DFT results

Calculations on Ba₂SrRuO₆ (I4/m, no. 87) with PET-OMat-S (machine-learned potential) (remark: not the ground state) yield an average volume per atom of 16.0 Å^3/atom. With r²SCAN, we obtain for V₂NiRh (I4/mmm, no. 139) an average volume per atom of 12.5 Å^3/atom. Calculations on BiPaO4 (R-3m) with HSE yield an average volume per atom of 13.6 Å^3/atom. With DFT-LDA, we obtain for Ti₂MoPd (Fm3̄m, no. 225) an average volume per atom of 14.7 Å^3/atom. With MACE-MPA-0 (machine-learned potential), we obtain for EuCo₄Sb₃ (P4/mmm, no. 123) an average volume per atom of 18.9 Å^3/atom. With r2SCAN+rVV10, we obtain for LaBiSb2 (P4/mmm) an average volume per atom of 29.1 Å^3/atom. Calculations on Mn₂O(AsO₄) (C2/c, no. 15) with r2SCAN+U yield an average volume per atom of 12.4 Å^3/atom. With r²SCAN, we obtain for Ti4Sn2CO (P-3m1) an average volume per atom of 14.8 Å^3/atom. With r²SCAN, we obtain for LiPaZrS4 (Imma) an average volume per atom of 23.3 Å^3/atom. With r²SCAN, we obtain for PuRu₂Sn (Fm3̄m, no. 225) an average volume per atom of 17.9 Å^3/atom. Calculations on In2GaAsSb2 (P3m1) (+1.5% biaxial strain in the (0001) plane) with SevenNet-0+D3(BJ) (machine-learned potential) yield an average volume per atom of 31.1 Å^3/atom. In the lab, Ag (P63/mmc) shows a volume of 18.04 Å³/atom (diffraction). Calculations on 4H-Ag (P6₃/mmc, no. 194) with EAM (force field) yield an average volume per atom of 17.1 Å^3/atom. Calculations on Pb₅ZnSeTe₅ (P3m1, no. 156) with GFN1-xTB (tight binding) yield an average volume per atom of 28.9 Å^3/atom. With r2SCAN+U, we obtain for a random alloy of Mg₀.₂₅Ni₀.₇₅PdF₆ (R3̄, no. 148) an average volume per atom of 11.8 Å^3/atom. Measurements on GeS (Pnma) find a volume of 20.48 Å³/atom (diffraction). Calculations on GeS (P63mc) with DFT-LDA yield an average volume per atom of 20.4 Å^3/atom. With PET-OMat-S (machine-learned potential), we obtain for LaNi₂AsN (Cmcm, no. 63) an average volume per atom of 14.8 Å^3/atom. Calculations on K₄GdNp₃O₁₂ (C2/m, no. 12) with r2SCAN+U yield an average volume per atom of 15.7 Å^3/atom. Calculations on Ag₃Zn₅ (Cmmm, no. 65) with r²SCAN yield an average volume per atom of 15.2 Å^3/atom. Calculations on As₁₆S₁₇ (P1, no. 1) with r2SCAN+rVV10 yield an average volume per atom of 26.1 Å^3/atom. With r2SCAN+rVV10, we obtain for Ag2Au3 (P4/m) an average volume per atom of 17.1 Å^3/atom. Calculations on ZnGaSnSb3 (C222) with r2SCAN+rVV10 yield an average volume per atom of 30.2 Å^3/atom. With r²SCAN, we obtain for ScTaIr₂ (Pm, no. 6) an average volume per atom of 16.4 Å^3/atom. Experimentally, CsTmCdTe3 (Cmcm) has a volume of 36.54 Å³/atom (293 K, diffraction). With GGA-PBEsol, we obtain for CsTmCdTe₃ (Cmcm, no. 63) an average volume per atom of 35.7 Å^3/atom. With GGA-PBEsol, we obtain for SrPd₅Ga₂ (Immm, no. 71) (-2.4% biaxial strain in the (100) plane) an average volume per atom of 17.1 Å^3/atom.